With DFT-r2SCAN, we obtain for the Cu_i defect in alpha-aluminum(III) oxide (remark: the host may rearrange around Cu_i(-1)) a transition level above valence band (+1/-1) of 6.36 eV.

With MS2, we obtain for joegoldsteinite (manganese thiochromite) a spin moment of Mn of 4.06 μB and a spin moment of Cr of 2.58 μB. As measured, it has an ordered moment of 4.7 μB (powder, for Mn, 4.2 K, neutron diffraction) and an ordered moment of 3 μB (powder, for Cr, 4.2 K, neutron diffraction).

With DFT-HSE06, we obtain for Pb2SiC (P3m1) a volume of 21 Å³/atom.

With r2SCAN+U, we obtain for the sodium strontium chromium oxide NaSrCrO4 (P21/m) a mean Bader basin volume (Na) of 8.7 Å³, a mean Bader basin volume (Sr) of 17.3 Å³, a mean Bader basin volume (Cr) of 7.5 Å³ and a mean Bader basin volume (O) of 17.4 Å³.

Calculations on Sr3BN3 (P4/mmm) with HSE06 with spin–orbit coupling yield a undoped conductivity over relaxation time (a, 900 K) of 0.0021 ×10¹⁸ per Ω m s and a undoped conductivity over relaxation time (c, 900 K) of 0.0023 ×10¹⁸ per Ω m s.

With DFT-HSE06, we obtain for the magnesium platinum silicide MgPt6Si (P4/mmm) a density of states within about 0.2 eV of the Fermi level of 0.483 states/eV per atom.

With DFT-r2SCAN, we obtain for Zr2Al3 intermetallic (Fdd2) a volume of 19 Å³/atom.

With DFT-r2SCAN, we obtain for Mg8PdBi2 intermetallic (C2/m) a volume of 24 Å³/atom.

Calculations on PtPb4 intermetallic (P4/nbm) with DFT-r2SCAN yield an absorption of a small sphere in water (400 to 700 nm) of 15 μm²/μm³ and an absorption of a small sphere in water (700 to 1350 nm) of 2.9 μm²/μm³.

With HSE06+D3(BJ), we obtain for the Bi_Se defect (site 1 of 9) in Hf3Zr2SSe9 (P3m1) (substituted fraction x = 1/36) a calculated gap between filled and empty levels of 0.000 eV.

Calculations on CaLaCrTiO6 (Pc) with r2SCAN+U (remark: without LO-TO splitting) yield a highest zone-center phonon of 766 cm-1.

Calculations on molybdenum(IV) selenide (P-6m2) with r2SCAN+rVV10 and r2SCAN yield a strongest Raman line of 247 cm-1, a strongest Raman line percent of area of 72, a strongest Raman line efficiency of 2700 ×10⁻⁹ per cm per sr, a total Raman efficiency of 3700 ×10⁻⁹ per cm per sr and a mean electronic permittivity of 12.28. When MoSe2 (2H, P63/mmc) is measured, the electronic permittivity is 17.1 (in the basal plane, infrared reflectivity).